Simulation summary

- GaN channel with an amorphous La0.7Al0.3O1.5 dielectric: dielectric-dependent PBE0 (remark: a learned potential made the glass) calculated dielectric film band gap (Eg) 5.507 eV
- V13Al3 in Amm2: r2SCAN stiffness matrix element C44 93.1 GPa, stiffness matrix element C55 61.1 GPa, stiffness matrix element C66 74.6 GPa
- AgAlGeO4 in I-4: r2SCAN formation energy from the elements -1.96 eV atom⁻¹
- Ni3PtO2(BO3)2 in C2/m, at T = 600 K: r2SCAN+U lattice thermal conductivity κL in the a direction 5.8 W/mK, lattice contribution to the b-axis thermal conductivity 15 W/mK, κph ∥ c 9.8 W/mK
- Ti3BiN in Cmcm: r2SCAN CIELAB lightness L* 75, a* 1, b* -1, C*ab 2
- C12H4CoS12 in P-1: r2SCAN+rVV10 unscreened plasma frequency 0.37 eV, √⟨v_F²⟩ 1.31 ×10⁵ m/s, product of resistivity and mean free path 527 ×10⁻¹⁶ Ω m², minimum plasma frequency 0.15 eV, ħω_p (max) 0.48 eV, product of bulk resistivity and mean free path (ρ0λ) along the optimal axis 336 ×10⁻¹⁶ Ω m²
- spinel ZnSc2S4, scandium self-interstitial (Sc_i): r2SCAN with HSE06 band edges (remark: further charges may be stable) zero-phonon line for hole capture in charge state +2 1.13 eV, reorganization energy for hole capture by the q = +2 defect 0.30 eV, vertical emission energy for radiative hole capture by the +2 state 0.83 eV, PL band width W(300 K) for hole capture by the +2 state 0.29 eV
- lanthanum aluminium oxide in Imma: PBEsol ρ 6.580 g/cm3, average nearest-neighbor distance ⟨dNN⟩ 2.010 Å, unit-cell edge length a 5.340 Å, unit-cell edge length b 7.540 Å, cell length c 5.363 Å, average Al-site bond length (6 nearest neighbors) 1.900 Å [experiment: LaAlO3 (pseudocubic perovskite, R-3c): density = 6.51 g/cm³ (single crystal, 298 K)]
- NbCu2Ag in P4/mmm: PBEsol formation energy from the elements 0.10 eV atom⁻¹
- In0.25Al0.75N/Al0.25Ga0.75N on GaN(0001): HSE06 + SOC conduction-band offset (Al0.25Ga0.75N minus In0.25Al0.75N) 0.182 eV, calculated Eg(In0.25Al0.75N) 3.57 eV, calculated Eg(Al0.25Ga0.75N) 3.68 eV
- La2TiWS6 in P1: r2SCAN+rVV10 magnetic moment 0.00 Bohr magnetons per atom
- Ta5Nb3C2N2 in P3m1: r2SCAN density of electronic states g(E) within roughly 0.4 eV on either side of the Fermi level 0.370 states/eV per atom
- EuCuAs in P63/mmc: r2SCAN saturation magnetization 1.29 T, spin polarisation at the Fermi level 97 % [experiment: saturation moment per atom = 2.353 μB (hexagonal BeZrSi-type, single crystal, in a saturating field, 2 K, magnetometry)]
- MgCu9Sb2 in R-3m: r2SCAN electronic density of states N(EF) with SO coupling 0.25 per eV per atom
- CaMnF4 in P2_1/c: PBEsol ρ 3.74 g/cm3, decomposition energy (negative if stable) 19 meV per atom
- SrMgAu2Sn2 in P-3m1: PBEsol lowest ω_opt(Γ) (< 0 if imaginary) 38.24 cm-1
- KCaBiCl6 in P2_1, temperature: 900, bands: hse06, carriers: electrons, doping: 19: AMSET without the carriers' screening of phonons (r2SCAN's bands fitted to HSE06's, with spin-orbit coupling) electron mobility at 900 K (AMSET) 0.0 cm2/V·s, electron mobility μe at 900 K along the second-highest-mobility axis (AMSET) 0.0 cm2/V·s, POP share of the total electron scattering rate at 900 K (pure crystal) 93 %, polar optical phonon scattering rate of electrons in the pure crystal at 900 K 2381.2 per ps, AMSET carrier mobility at an n-type doping level of 10¹⁹ cm⁻³ and T = 900 K 0.0 cm2/V·s, AMSET n-type conductivity at 900 K for n = 10¹⁹ cm⁻³ 0.00 S/cm
- Na6TiCl8 in R-3m: r2SCAN+U volume per atom 23.3 Å3/atom
- InAl3Sb2P2 in P3m1, +1% strain applied along the [1-100] axis: r2SCAN E(ε) − E(0) 0.779 meV per atom, tension-positive uniaxial stress 0.956 GPa
- MgGa2O4 in P4122, at 600 K: r2SCAN 50% quantile of the κL-weighted phonon frequency distribution for a 100 nm grain size 94 cm-1, 90% quantile of the κL-weighted phonon frequency distribution for a 100 nm grain size 204 cm-1
- ZrBi2 in C2/m: r2SCAN+rVV10 electronic density of states N(EF) with SO coupling 0.28 per eV per atom
- RbTlPtF6 in P312: r2SCAN Vzz at the F nucleus 21.0 ×10²¹ V/m², quadrupole asymmetry parameter for fluorine 0.08
- Ca2ZnAs2 in Cmc2_1: r2SCAN Psp 12.9 μC cm⁻², switching energy barrier ΔE (upper limit) 63.3 meV per atom, potential-well depth of the polar phase (upper limit) 63.3 meV per atom, ideal polarisation reversal field (upper limit) 51.1 MV/cm, total-energy difference E(nonpolar reference) − E(polar) 63.3 meV per atom
- dimagnesium silicate in P-3m1, aluminum replacing silicon (Al_Si): r2SCAN with HSE06 band edges (remark: further charges may be stable) zero-phonon line (ZPL) for electron capture at q = 0 4.59 eV, relaxation energy E_rel (electron capture, initial charge 0) 1.39 eV, mean phonon energy Eph for capture of an electron by the 0 charge state 67 meV, Huang–Rhys factor (lower bound) for electron capture in the 0 charge state 20.6, classical barrier for nonradiative electron capture in the 0 charge state 1.84 eV, emission peak energy for radiative electron capture in charge state 0 3.20 eV